Calculated properties

| compound | symmetry | case | method | remark | calculated band gap [eV] | measured |
|---|---|---|---|---|---|---|
| Cu3Na2CsAs2 | R-3m, rhombohedral | - | r2SCAN+rVV10 | - | 0.46 | - |
| SiPt | Pmma, orthorhombic | - | WC | - | 0.00 | SiPt (B31, Pnma): band gap = 0 eV (a metal, no gap) |
| gallium(III) phosphide (GaP) | - | +2.4% biaxial strain in the (001) plane, other dimensions held | GLLB-SC | - | 2.04 | unstrained GaP (F-43m): band gap = 2.26 eV (300 K) |
| ordered Si0.5Ge0.5 | P-6m2, hexagonal | +3.6% biaxial strain in the (0001) plane, other dimensions held | GFN1-xTB (tight binding) | - | 0.30 | Si0.5Ge0.5 (alloy, amorphous): optical gap = 1.43 eV (film, hydrogenated a-Si,Ge:H, about 50 at.% Ge, magnetron sputtered, Tauc plot) |
| SnNi2Ti2 | P42/mnm, tetragonal | - | DFT (r2SCAN) | - | 0.00 | - |
| RbZr3I4Br2 | P-1 | - | r2SCAN+D3 | - | 0.33 | - |
| aluminium antimonide (AlSb) | - | +0.5% biaxial strain in the (001) plane | PBE0 | - | 2.36 | unstrained AlSb (F-43m): band gap = 1.58 eV (indirect) |
| Cr2GaKO8 | C2/m, monoclinic | - | hybrid DFT (HSE06) | - | 3.74 | - |
| ZnMo2Ti3 | P4/mmm, tetragonal | - | DFT (r2SCAN) | - | 0.00 | - |
| B2NAs | P-4m2, tetragonal | at 6 GPa | DFT (LDA) | - | 0.00 | - |
| TiAlCN | P3m1, trigonal | on the lattice of AlWCN | LAK | - | 1.36 | - |
| NaCl-type sodium iodide | - | at 1 GPa | DFT (LDA) | - | 3.58 | NaI (Fm-3m) at ambient pressure: band gap = 5.9 eV (at an uncertain temperature) |
| ThTcAl | Imm2 | - | r2SCAN+rVV10 | - | 0.00 | - |
| La2C2Te | C2/c | - | r2SCAN+rVV10 | - | 0.00 | - |
| V3Cd4KO12 | C2/c, monoclinic | - | hybrid DFT (HSE06) | - | 3.95 | - |
| B2 CdAu | - | +1% biaxial strain in the (110) plane | revPBE | - | 0.00 | - |
| ordered Mo0.5W0.5S1.5Se0.5 | P3m1, trigonal | 1 + 1 superlattice | PBE0@PBE | - | 1.86 | - |
| ZnCaGeO4 | I-4, tetragonal | - | hybrid DFT (HSE06) | - | 4.63 | - |
| BiPbK | P-6m2, hexagonal | - | DFT (r2SCAN) | - | 0.00 | - |
| cubic perovskite lead metastannate | Pm-3m, cubic | - | DFT (r2SCAN) | - | 2.19 | PbSnO3 (Fd-3m): band gap = 2.8 eV (powder, UV-vis diffuse reflectance) |
| B3As2Sb | P3m1, trigonal | - | hybrid DFT (HSE06) | - | 1.33 | - |
| thulium oxide iodide (TmOI) | P4/nmm, tetragonal | - | hybrid DFT (HSE06) | 4f levels left out | 4.31 | - |
| Heusler Ru2TiSn | Fm-3m | - | DFT (r2SCAN) | - | 0.14 | - |
| TiTa2N3 | P-6m2, hexagonal | at 4 GPa | DFT (r2SCAN) | - | 0.00 | - |
| Al3AsSb2 | P3m1, trigonal | +1.5% uniaxial strain along [0001] | DFT-PBEsol | - | 0.36 | - |
| Al4Se3S | P3m1 | - | hybrid DFT (HSE06) | - | 1.87 | - |
| LaGeAsO6 | P312, trigonal | - | hybrid DFT (HSE06) | - | 5.84 | - |
| SnHfSrRaO6 | Pmmm, orthorhombic | - | hybrid DFT (HSE06) | - | 5.08 | - |
| Sc4YN5 | R-3m, rhombohedral | - | hybrid DFT (HSE06) | doubtful: the step to a band edge, which was taken from another method's bands, may not hold here | 0.88 | - |
| Al2ScLaO6 | Fm-3m, cubic | - | GW (G₀W₀@PBE) | - | 3.32 | - |
| TaKSiO5 | P41, tetragonal | - | hybrid DFT (HSE06) | - | 5.71 | - |
| Cs5PtAu3 | Aea2 | - | hybrid DFT (HSE06) | - | 1.92 | - |